Computed values

Within GW (G₀W₀@r²SCAN), In2Se2S (I4_1md, no. 109) is found to have a calculated least direct gap of 2.86 eV, a quasiparticle weight at valence top of 0.76, a quasiparticle weight at conduction bottom of 0.80, a calculated band gap with spin-orbit coupling of 2.81 eV and a calculated least direct gap with spin-orbit coupling of 2.81 eV.
K2Li2PaSe4 (C2/m, no. 12) was studied in r²SCAN+rVV10, where its calculated least direct gap equals 0.86 eV and its calculated band gap with spin-orbit coupling equals 0.72 eV.
Within HSE, CsLiPuBr5 (C2/c, no. 15) is found to have a calculated least direct gap of 3.34 eV.
Within HSE, PbPaVO5 (C2/c, no. 15) is found to have a calculated least direct gap of 2.05 eV and a calculated band gap with spin-orbit coupling of 1.93 eV.
KCaBiCl6 (P-31c) was studied in r²SCAN+rVV10, where its calculated least direct gap equals 4.75 eV and its calculated band gap with spin-orbit coupling equals 3.49 eV.
Ra2AcUO6 (Fm-3m, no. 225) was studied in HSE, where its calculated least direct gap equals 3.39 eV.
Within HSE, Fr2TlLaI6 (Fm-3m, no. 225) is found to have a calculated least direct gap of 3.64 eV, a calculated band gap with spin-orbit coupling of 3.37 eV and a calculated least direct gap with spin-orbit coupling of 3.37 eV.
Within HSE, AgCu2AsS4 (I-42m, no. 121) is found to have a calculated least direct gap of 1.21 eV and a calculated band gap with spin-orbit coupling of 1.20 eV.
CdFePa2O8 (I-4, no. 82) was studied in HSE, where its calculated least direct gap equals 1.80 eV and its calculated band gap with spin-orbit coupling equals 1.64 eV.
CsCO3 (P2_1/c, no. 14) was studied in HSE, where its calculated least direct gap equals 6.53 eV and its calculated band gap with spin-orbit coupling equals 6.48 eV.
Within LAK, Sb5O7I (P2_1/c, no. 14) is found to have a calculated least direct gap of 3.12 eV. When it is measured, the optical gap is 3.3 eV (2MC, single crystal, 298 K, optical absorption edge).
Within HSE, K3AcNp2Se6 (C2/m) is found to have a calculated least direct gap of 1.63 eV.
Within HSE, barium germanate (BaGeO3) (P-1, no. 2) is found to have a calculated least direct gap of 5.24 eV and a calculated band gap with spin-orbit coupling of 5.17 eV.
Within G₀W₀@PBE, Bi3(TeO6)(BO3) (P6_3, no. 173) (on the r2SCAN structure) is found to have a calculated least direct gap of 4.39 eV.
CsCl-type thallium(I) bromide was studied in B3LYP, where its calculated least direct gap equals 3.34 eV. Experimentally, it has a smallest direct gap of 3.05 eV (optical).
NaSrBr2Cl (Cmcm) was studied in HSE, where its calculated least direct gap equals 5.67 eV and its calculated band gap with spin-orbit coupling equals 5.60 eV.
Within HSE, cadmium gallium selenide (CdGa2Se4) (R3, no. 146) is found to have a calculated least direct gap of 2.39 eV and a calculated band gap with spin-orbit coupling of 2.27 eV. In the lab, CdGa2Se4 (I-4) shows a smallest direct gap of 2.43 eV (direct, optical absorption) and a band gap of 2.43 eV (single crystal, photoelectric measurements).
Within HSE, hexagonal nickel(II) selenide is found to have a calculated least direct gap of 1.77 eV.
C5H9O4PS (Pna2_1, no. 33) was studied in HSE, where its calculated least direct gap equals 6.79 eV and its calculated band gap with spin-orbit coupling equals 6.76 eV.
Within HSE, LaCeAl2O6 (P4/mmm, no. 123) is found to have a calculated least direct gap of 3.32 eV.
Na3SnSiO4(BO3) (P21/m) was studied in HSE, where its calculated least direct gap equals 4.90 eV, its calculated band gap with spin-orbit coupling equals 4.90 eV and its calculated least direct gap with spin-orbit coupling equals 4.90 eV.
Within HSE, YHI2 (P6_3/mmc, no. 194) is found to have a calculated least direct gap of 3.91 eV and a calculated band gap with spin-orbit coupling of 3.44 eV.
YFeO4 (I4_1/amd, no. 141) was studied in HSE, where its calculated least direct gap equals 2.00 eV.
Within r²SCAN+rVV10, Tl3Pb2USe6 (C2/m, no. 12) is found to have a calculated least direct gap of 1.36 eV and a calculated band gap with spin-orbit coupling of 1.17 eV.
Within HSE, indium(II) chloride (InCl2) (Pnna, no. 52) is found to have a calculated least direct gap of 3.41 eV and a calculated band gap with spin-orbit coupling of 3.41 eV.
Within HSE, BaGaSb (P3m1, no. 156) is found to have a calculated least direct gap of 0.86 eV, a calculated band gap with spin-orbit coupling of 0.29 eV and a calculated least direct gap with spin-orbit coupling of 0.71 eV.
Within HSE, Na2Hg(CO3)2 (R-3, no. 148) is found to have a calculated least direct gap of 3.98 eV, a calculated band gap with spin-orbit coupling of 3.37 eV and a calculated least direct gap with spin-orbit coupling of 3.90 eV.
Within HSE, dithallium tritelluride (Tl2Te3) (Cc, no. 9) is found to have a calculated least direct gap of 1.17 eV, a calculated band gap with spin-orbit coupling of 0.52 eV and a calculated least direct gap with spin-orbit coupling of 1.01 eV. Measurements on Tl2Te3 (C2/c) find a band gap of 0.68 eV and a band gap of 0.7 eV (single crystal, conductivity and Hall effect).
ordered In0.5Al0.5S (C2/m, no. 12) was studied in r²SCAN+rVV10, where its calculated least direct gap equals 1.82 eV.
CaPbTe2 (P4/mmm, no. 123) was studied in HSE, where its calculated least direct gap equals 1.39 eV.
Within HSE, fluoride garnet Na1.5Li1.5InF6 is found to have a calculated least direct gap of 7.66 eV and a calculated band gap with spin-orbit coupling of 7.66 eV.
Within HSE, Fe4Ta2O9 (P-1, no. 2) is found to have a calculated least direct gap of 2.68 eV.